First-principles data

With PET-OMat-S (machine-learned potential), we obtain for YMgRh2Ge2 (P-3m1) a mean atomic volume of 17.7 Å3/atom.
Calculations on LaNiPdSn₂ (P4/nmm) with r2SCAN yield a mean atomic volume of 21.6 Å3/atom.
Calculations on MgIn₂SeSTe₂ (P1) (P1 order with 67% unlike pairs) with MACE-MPA-0+D3(BJ) (machine-learned potential) yield a mean atomic volume of 30.8 Å3/atom.
Calculations on Mg₅Au₂ (P6₃/mmc) with r2SCAN yield a mean atomic volume of 19.8 Å3/atom.
With r2SCAN+rVV10, we obtain for AuInCrTe₃ (Cmcm) a mean atomic volume of 26.1 Å3/atom.
With rev-vdW-DF2, we obtain for GaAlNBi (Pmn2₁) (+3.6% biaxial strain in the (010) plane) a mean atomic volume of 20.9 Å3/atom.
With r2SCAN, we obtain for Y₆C₂NTe₃ (C2/m) a mean atomic volume of 21.9 Å3/atom.
Calculations on V₃Mo₅ (P4/mmm) (at 8 GPa) with r2SCAN+rVV10 yield a mean atomic volume of 14.1 Å3/atom.
With r2SCAN+rVV10, we obtain for SrZnSbO (P3m1) a mean atomic volume of 23.0 Å3/atom.
With PBEsol, we obtain for Nb₂W₅ (R3̄m) a mean atomic volume of 16.1 Å3/atom.
Calculations on Ti₅RhSb₃ (P6₃/mcm) with PBEsol yield a mean atomic volume of 17.4 Å3/atom.
With PBEsol, we obtain for wurtzite CdSe (P63mc) (-1% biaxial strain in the (11-20) plane) a mean atomic volume of 27.9 Å3/atom. When unstrained CdSe (P63mc) is measured, the volume is 28.05 Å³/atom (diffraction).
With HSE06, we obtain for TaPd₂Pt (P4/mmm) a mean atomic volume of 15.3 Å3/atom.
With r2SCAN+rVV10, we obtain for Si₂Se₃ (Pnma) a mean atomic volume of 22.7 Å3/atom.
With HSE06, we obtain for Zr₃VCo₂ (Fmm2) a mean atomic volume of 16.8 Å3/atom.
With HSE06, we obtain for Au2AgSi (R-3m) a mean atomic volume of 16.9 Å3/atom.